Calculations on the La_Ca defect in Ca5SrS6 (No. 12) (4g position, fractional coordinates 0, 0.33, 0, growth environment where the defect forms most readily) with r2SCAN with HSE06 band edges (remark: further charges may be stable) yield a midgap formation energy of -0.86 eV.
With r2SCAN+rVV10, we obtain for trigonal lanthanum oxide (0001)/rock-salt lithium fluoride (100) a work of separation W_sep of 0.446 J m⁻², a minimum atom–atom distance between film and substrate of 2.06 Å and an interface dipole of 0.185 eV.
Calculations on GdAg15Hg8CdGe7Te16Se16 (P1) with r2SCAN+rVV10 (remark: the magnetic order is undecided) yield a largest atomic magnetic moment of 6.99 Bohr magnetons, a saturation magnetization of 0.04 T and a FM stabilisation energy against the most favourable competing order of 0.0 meV per magnetic atom.
With r²SCAN, we obtain for Zr7Hf3 (No. 71) a Fermi-level density of states g(E_F) in the presence of SOC of 1.08 per eV per atom and a cohesion energy calculated with SO coupling of 5.66 eV atom⁻¹.
With r²SCAN, we obtain for rhodium(III) oxide (Rh2O3) (No. 167) a net magnetic moment μ of 0.00 μ_B/atom.
Calculations on In2ZnLa4 (No. 166) with r²SCAN yield a first-neighbor distance r(La–Zn) of 3.33 Å and a first-neighbor distance r(La–In) of 3.35 Å.
Calculations on Y2TeSe2 (No. 71) with r2SCAN+rVV10 yield a bulk/shear modulus ratio of 1.81, a speed of sound (longitudinal) of 3.95 km/s, a transverse sound velocity of 2.23 km/s, a mean sound velocity v_m of 2.48 km/s, a characteristic Debye temperature Θ of 233 K and a minimum lattice thermal conductivity of 0.47 W/mK.
Calculations on germanium dioxide (GeO2) (No. 119) with r²SCAN yield a dimensionless Fröhlich coupling strength for electrons of 1.98, an electron polaron binding energy E_p of 137 meV, an effective mass of the electron polaron of 0.75 m₀, a Fröhlich α (holes) of 6.60 and an average LO phonon energy of 67 meV.
Calculations on ThAg2K2Te4 (No. 12) with r2SCAN+rVV10 yield an electron effective mass m* of 0.61 m₀.
Calculations on p-type conduction in TeS (No. 1) with HSE06+SOC yield a Seebeck coefficient α for a doping density of 1e+18/cm³ at 300 K of 469 μV K⁻¹, a Seebeck coefficient α for a doping density of 1e+19/cm³ at 300 K of 280 μV K⁻¹, a Seebeck coefficient α for a doping density of 1e+20/cm³ at 300 K of 142 μV K⁻¹ and a Seebeck coefficient α for a doping density of 1e+21/cm³ at 300 K of 50 μV K⁻¹.
Calculations on orthorhombic Cu4O9As2 with r2SCAN+U yield an E_form of -1.12 eV atom⁻¹.
Calculations on BiAgSrS3 (No. 11) with r2SCAN+rVV10 yield an effective electron mass in the b direction of 0.18 m₀, an effective mass of electrons at an angle of 3° to the crystallographic a axis of 0.52 m₀ and an effective electron mass at 3° to the ab-plane normal of 8.4 m₀.
With GGA-PBEsol, we obtain for TlCs4Br5 (No. 79) ((001) biaxial strain, ε = +0.5%) a volume per atom of 44.7 Å^3/atom.
With r²SCAN, we obtain for a VPt3/cadmium telluride (110) stack an interface energy of 0.84 J m⁻².
With r²SCAN, we obtain for Zr4NiIr (I422) a theoretical energy gap including spin-orbit interaction of 0.00 eV.
Calculations on Mn2GaLiO6 (No. 146) (moments aligned ferromagnetically) with r2SCAN0 yield a theoretical energy band gap of 3.01 eV.
Calculations on Ba2Au2Al6Si3 (I4mm) with r²SCAN yield a Drude plasma energy ħΩ_p of 3.18 eV, a Fermi-surface rms average of v_F of 5.04 ×10⁵ m/s, a ρλ of 26.7 ×10⁻¹⁶ Ω m², a minimum plasma frequency of 1.81 eV, a maximum plasma energy ħω_p of 3.68 eV and a ρλ product along the best axis of 20.2 ×10⁻¹⁶ Ω m².
With r2SCAN+rVV10, we obtain for HfBi3K3Se8 (No. 166) an rms atomic displacement of potassium per Cartesian direction at 298 K of 0.144 Å, an rms atomic displacement of bismuth per Cartesian direction at 298 K of 0.112 Å, an rms atomic displacement of hafnium per Cartesian direction at 298 K of 0.109 Å and an rms atomic displacement of selenium per Cartesian direction at 298 K of 0.106 Å.
Calculations on Ta3AsP6O24 (R3) with r²SCAN (remark: signs depend on the cell's orientation) yield an electronic contribution to the electro-optic coefficient r33 of -0.64 pm/V, an electronic contribution to the electro-optic coefficient r13 of 0.20 pm/V, an electronic contribution to the electro-optic coefficient r51 of 0.21 pm/V, an electronic contribution to the electro-optic coefficient r11 of 0.06 pm/V, an electronic contribution to the electro-optic coefficient r41 of 0.00 pm/V and an electronic contribution to the electro-optic coefficient r22 of 0.35 pm/V.
With GGA-PBEsol, we obtain for Sn4PtNiFe2Nb4 (No. 82) an E_form of -0.37 eV atom⁻¹.
With r2SCAN+rVV10 with HSE06 band edges, we obtain for tetragonal BST50(110) [perovskite (100)] covered by orthorhombic Bi2GeO5(100) a VBO (Bi2GeO5 relative to BaSrTi2O6) of -0.44 eV.
With r²SCAN, we obtain for GdRu2P2 (I4/mmm) (remark: One compound that might be among its lowest competing phases, Gd5Ru19P12 (from the Materials Project, space group P-62m, with 36 atoms in its primitive cell), went uncalculated, so the energy above the hull may be too low) an energy above the ground-state hull of 0.0 meV atom⁻¹.
Calculations on the Fe_Rh defect in RhZrP (No. 62) (1/8 substitution) with GGA-PBEsol yield an energy of substitution of 0.75 eV.
Calculations on the N_O defect (site 1 of 2) in titanium(III) oxide (Ti2O3) (No. 71) (1/27 substitution) with HSE (remark: doubtful: the cells may differ in a second way, such as a distortion that only some of them made, so their differences needn't come from the stated change) yield an energy of substitution of 2.12 eV.